Calculated properties

We ran DFT (LDA) on trigonal ordered Hg$_{0.5}$Zn$_{0.5}$Se (P3m1) and found that its average volume per atom is 25 Å³/atom. When C54 titanium disilicide (under an applied pressure of 4 GPa) is calculated with DFT-r2SCAN, the electronic DOS in a window of about ±0.2 eV centered on the Fermi energy is 0.336 states/eV per atom, the polarization-averaged intraband plasma energy is 5.404 eV and the ρ × λ (directional average) is 11.94 10⁻¹⁶ Ω m². In the lab, TiSi2 (Fddd) at ambient pressure shows a plasma energy of 4.2 eV (Drude fit to optical constants). When monoclinic molybdenum dibromide dioxide (Cc) is calculated with r2SCAN, of the electrons alone, the refractive index anisotropy (Δn) is 0.233 and the refractive index n is 2.264. When rhombohedral sodium gold telluride NaAuTe (R$\bar{3}$c) is calculated with r2SCAN+rVV10, the calculated density is 6.75 g/cm3, the formation energy ΔE$_{cp}$ relative to the most competing phases is 75 meV atom⁻¹ and the cohesive energy (E$_{coh}$) is 2.99 eV per atom. When monoclinic cadmium iron fluoride CdFeF$_4$ (C2/c) (start: HSE06) is calculated with G0W0 from HSE06, the HSE06+G0W0 band gap is 3.83 eV, the minimum spin-conserving direct band gap (HSE06+G0W0) is 4.14 eV, the spin splitting of the conduction band edge (HSE06+G0W0) is 0.21 eV and the valence band edge spin splitting (HSE06+G0W0) is 2.26 eV. We ran DFT-PBEsol on a (10$\bar{1}$0)-oriented hexagonal Co-Cu compound CoCu surface (P6$_3$/mmc) (8.5 Å thick film) and found that its largest atomic spin magnetic moment is 1.661 μB. When a 2D sheet of GeSSe is calculated with DFT (LDA) (remark: doubtful: the gap is so narrow that the bands may be crossed or inverted), the calculated minimum direct band gap is 0.674 eV. We ran DFT-HSE06 on TiO(SeO4) (Pnma) and found that its calculated minimum vertical gap between the valence and conduction bands is 5.11 eV. When monoclinic ScAsO$_4$·H$_2$O (C2/c) is calculated with r2SCAN+rVV10, the E$_f$ is -2.0 eV per atom. When orthorhombic NiMnGe is calculated with r2SCAN+rVV10, the average volume per atom is 13 Å³/atom. We ran DFT-r2SCAN on hexagonal strontium lanthanum platinum hydride SrLaPtH$_5$ (P$\bar{6}$m2) and found that its magnetization M is 0.0 μB/atom. When cubic Au-Al-Ga compound AuAlGa (F$\bar{4}$3m) is calculated with r2SCAN+D3(BJ), the electronic DOS in a window of about ±0.4 eV centered on the Fermi energy is 0.280 states/eV per atom. We ran DFT-r2SCAN on orthorhombic KPH$_2$ (Imm2) and found that its calculated density is 1.47 g/cm3 and its cohesive energy (E$_{coh}$) is 2.58 eV per atom. When trigonal plutonium magnesium boride Pu$_7$Mg$_5$B$_6$ (P31m) is calculated with DFT-PBE, the magnetization M is 0.0 μB/atom. When CeBr3 (P63/m) is calculated with r2SCAN+U, the calculated density is 5.03 g/cm3 and the formation energy ΔE$_{cp}$ relative to the most competing phases is -245 meV atom⁻¹. In the lab, CeBr3 (P63/m) shows a density of 5.18 g/cm³. When Ni3Fe2TcO8 (R-3m) is calculated with DFT-r2SCAN, the average volume per atom is 10 Å³/atom. We ran DFT-r2SCAN on tetragonal sodium strontium tantalum oxide Na$_2$SrTa$_2$O$_7$ (I4mm) and found that its calculated density is 6.33 g/cm3 and its cohesive energy (E$_{coh}$) is 6.24 eV per atom. When hcp Cd (P63/mmc) (-0.8% uniaxial strain along [0001]) is calculated with DFT-PBEsol, the avg. transverse strain ε$_T$ is 0.141 %. When hexagonal Cd-Pt compound CdPt (P$\bar{6}$m2) is calculated with DFT-PBEsol, the elastic Debye temperature θ$_D$ is 241.0 K. We ran DFT-PBEsol on Tl2Ga2SbBi3 (Pm) (-3.6% biaxial strain in the (001) plane, other dimensions held) and found that its mean nearest-neighbour distance is 2.916 Å, its shortest Ga nearest-neighbour distance is 2.773 Å and its longest Ga bond length in the first coordination shell is 2.996 Å. When orthorhombic lithium cobalt chloride Li$_5$CoCl$_8$ (Immm) is calculated with PBE+U, the calculated density is 2.27 g/cm3. When tetragonal AlKHF$_3$ (P4bm) is calculated with r2SCAN+rVV10, the magnetization M is 0.0 μB/atom. When LaNbO4 (I41/amd) is calculated with DFT-r2SCAN, the calculated density is 4.96 g/cm3, the formation energy ΔE$_{cp}$ relative to the most competing phases is 77 meV atom⁻¹ and the cohesive energy (E$_{coh}$) is 6.97 eV per atom. As measured, LaNbO4 (monoclinic, C2/c) has a density of 5.906 g/cm³ (powder, X-ray density, XRD unit cell). We ran r2SCAN+rVV10 on rhombohedral NbTeI (R3m) and found that its calculated Kane parameter E$_p$ for the transition across the lowest direct bandgap is 2.02 eV.